r2SCAN+rVV10 predicts that tetragonal CdSiSb2 (space group I-42d, tetragonal) has a constant-volume heat capacity at 50 K of 39.6 J/(mol K), a constant-volume heat capacity at 100 K of 65.6 J/(mol K), a constant-volume heat capacity at 200 K of 86.4 J/(mol K), a constant-volume heat capacity at 298 K of 93.2 J/(mol K), a constant-volume heat capacity at 600 K of 98.0 J/(mol K) and a constant-volume heat capacity at 1000 K of 99.2 J/(mol K). When SrMoO3 (Imma) is measured, the Sommerfeld coefficient is 7.9 mJ/(mol K²) (roughly, from the heat capacity, on single crystals). PBEsol+DMFT at 600 K, paramagnetic predicts that orthorhombic perovskite strontium molybdenum trioxide (space group Imma, orthorhombic) has a DMFT mass renormalization of 1.62, a Sommerfeld coefficient γ per formula unit from DMFT of 7.6 mJ/(mol K²), a largest DMFT instantaneous on-site magnetic moment (z component) of 1.80 μ_B, a largest screened local moment along one axis from paramagnetic DMFT of 0.59 μ_B and a DMFT bandgap Eg in the PM phase of 0.0 eV. r²SCAN predicts that hexagonal tantalum digermanide (TaGe2) (space group P6222, hexagonal) has a S_vib at 50 K of 7.2 J/(mol K), a S_vib at 100 K of 30.3 J/(mol K), a S_vib at 200 K of 70.8 J/(mol K), a S_vib at 298 K of 98.1 J/(mol K), a S_vib at 600 K of 148.8 J/(mol K) and a S_vib at 1000 K of 186.6 J/(mol K). a learned potential, harmonic, on a structure that the potential relaxed and DFT didn't gives orthorhombic Ca23ZnZr4O32 (space group Amm2, orthorhombic) (element: Zn) a first phononic band gap edge ratio from a machine-learned interatomic potential (upper/lower, 1 when there is no gap) of 1, a ZPE (MLIP) of 59.1 meV atom⁻¹, a MLIP vibrational entropy S_vib at 298 K of 1158 J/(mol K), a Zn-projected average phonon frequency ⟨ω⟩ (ML potential) of 123 cm⁻¹ and a √⟨u²⟩ per Cartesian direction for Zn at T = 298 K (machine-learned force field) of 0.130 Å.